compound; space group; functional; remark; result; expt.
berndtite (S2Sn); P-3m1; B3LYP; "it relaxed far from the starting structure; from a calculation that gave no moduli"; "elastic constant C11 79.2 GPa; elastic constant C12 21.3 GPa; elastic constant C13 0.1 GPa; elastic constant C33 0.7 GPa; elastic constant C44 0.4 GPa; elastic constant C66 29.0 GPa"; C33 = 39 GPa (2H (also labelled 1T), trigonal berndtite, single crystal, 295 K, rho*v_L^2 from time-domain Brillouin scattering velocity)
KAgGa2S4 (potassium silver gallium sulfide); I-42m; PET-MAD-S 1.6 (machine-learned potential); -; "elastic constant C11 56.80 GPa; elastic constant C12 51.00 GPa; elastic constant C13 37.66 GPa; elastic constant C33 87.97 GPa; elastic constant C44 -19.82 GPa"; -
Zr3Ti3Pb2; P-6m2; MACE-MPA-0 (machine-learned potential); -; "elastic constant C11 107.0 GPa; elastic constant C12 157.9 GPa; elastic constant C13 76.75 GPa; elastic constant C33 205.4 GPa; elastic constant C44 28.23 GPa"; -
CuPdP (copper palladium phosphide); P4/nmm; MACE-MPA-0 (machine-learned potential); doubtful: the cell is unstable against strain in DFT; "elastic constant C11 155.6 GPa; elastic constant C12 111.1 GPa; elastic constant C13 111.0 GPa; elastic constant C33 230.1 GPa; elastic constant C44 -8.48 GPa"; -